Computed values

- Ca2NiPd4Ge3 in P-4m2: DFT (r2SCAN) field gradient Vzz (Ca) 0.77 ×10²¹ V/m², field gradient's asymmetry (Ca) 0.58, quadrupole coupling size (Ca) 0.757 MHz, highest NQR line (Ca) 0.157 MHz, field gradient Vzz (Ni) -1.47 ×10²¹ V/m², field gradient's asymmetry (Ni) 0.00
- AuGa2Zn8 in C2/m: DFT (r2SCAN) electrons per atom (filled shells, Au 5d) 9.7, band centre from the Fermi level (filled shells, Au 5d) -5.60 eV, electrons per atom (filled shells, Zn 3d) 10, band centre from the Fermi level (filled shells, Zn 3d) -7.87 eV, electrons per atom (filled shells, Ga 4s) 1.7, band centre from the Fermi level (filled shells, Ga 4s) -6.47 eV
- MgRhZr in Pnma: DFT (r2SCAN) resistivity times mean free path along worst axis 24.0 ×10⁻¹⁶ Ω m²
- BiCrI6 in C2: MGGAC calculated band gap 1.48 eV
- 2H-AlN, Fe interstitial defect: r²SCAN with HSE06 band edges transition level above valence band (0/-1) 5.51 eV, transition level below conduction band (0/-1) 0.08 eV
- Ga4Ru2TaTi in P4mm, on the lattice of TiTaRu2Al4: AM05 density of states within about 0.2 eV of the Fermi level 0.676 states/eV per atom
- BaCaZn2Ge2 in P-3m1: DFT (r2SCAN) mean Bader basin volume (Ba) 28.5 Å³, mean Bader basin volume (Ca) 14.4 Å³, mean Bader basin volume (Zn) 20.4 Å³, mean Bader basin volume (Ge) 31.3 Å³
- Bi2La4Si in I-42d: r²SCAN+rVV10 net spin moment (with spin-orbit coupling) 1.51 μB per formula unit
- hexagonal TaB2(0001)/palmierite-type Ba3P2O8(01-15) interface, fit 2: r²SCAN+rVV10 shortest distance across 2.16 Å, interface dipole 2.35 eV
- amorphous ZTO (Zn:Sn = 78:22): r²SCAN with HSE06's shift (remark: a learned potential made the glass) refractive index at 633 nm 2.091
- Ni(111) on ZnO(10−10) (wurtzite structure): r²SCAN+rVV10 (remark: this method failed a lab check: a work of adhesion's change between two substrates) work of separation 1.87 J/m², work of adhesion (at most twice the metal's surface energy) 1.87 J/m², contact angle 104 degrees
- CrMnSe4V in Cm: DFT (r2SCAN) shear modulus 35.3 GPa, Young's modulus 90.8 GPa, Poisson ratio 0.28, density 5.55 g/cm³, hydrostatic bulk modulus 70.1 GPa, universal anisotropy index 0.07
- SrCaSiO4 in Pnma: DFT (r2SCAN) density 3.49 g/cm³, energy above competing phases 7 meV/atom, cohesive energy 6.15 eV/atom [expt.: SrCaSiO4 (α'L, Pna21): density = 3.946 g/cm³ (X-ray density)]
- Pd2Sc4Zn5 in P2/m: DFT (r2SCAN) interband ε2 (3 eV) 10, interband ε2 (5 eV) 8.7
- NaCr2CmO8 in I-4m2: hybrid DFT (HSE06) calculated band gap 3.43 eV
- cubic CoSi(100)/cubic LaMg(100) interface: r²SCAN+rVV10 work of separation 2.87 J/m², shortest distance across 2.53 Å, contact potential 2.09 eV
- O6RuSr2Zn in P2_1/c: hybrid DFT (HSE06) calculated least direct gap 1.18 eV
- AgAs4Au3Ba2 in P-4m2: DFT (r2SCAN) elastic constant (C11) 99.7 GPa, elastic constant (C12) 59.6 GPa, elastic constant (C13) 61.3 GPa, elastic constant (C33) 103 GPa, elastic constant (C44) 36.5 GPa, elastic constant (C66) 21.9 GPa
- Ca2ZnSi2O7 in P-421m, electrons: HSE06 + spin-orbit coupling Seebeck coefficient at 900 K (doping 1e+18 per cm³) -540 μV/K, Seebeck coefficient at 900 K (doping 1e+19 per cm³) -343 μV/K, Seebeck coefficient at 900 K (doping 1e+20 per cm³) -160 μV/K
- tetragonal BiOBr in P4/nmm: HSE06+D3 volume 21.5 Å³ per atom [expt.: volume = 20.64 Å³/atom (diffraction)]
- ordered Sr1.5Ca0.5NI in Cm: r²SCAN+rVV10 volume 25.6 Å³ per atom
- La2SnTe in C2/c: r²SCAN+rVV10 bulk modulus 52 GPa
- Sb4SeTe2 in R-3m: r²SCAN+rVV10 (remark: metallic, and in good metals electrons carry most of the heat) bulk over shear modulus 1.62, longitudinal sound speed 3.12 km/s, transverse sound speed 1.82 km/s, mean sound speed 2.01 km/s, Debye temperature 191 K, minimum lattice thermal conductivity 0.38 W/(m K)
- Au3Ga2Sr in P6/mmm: DFT (PBEsol) energy of formation -0.48 eV per atom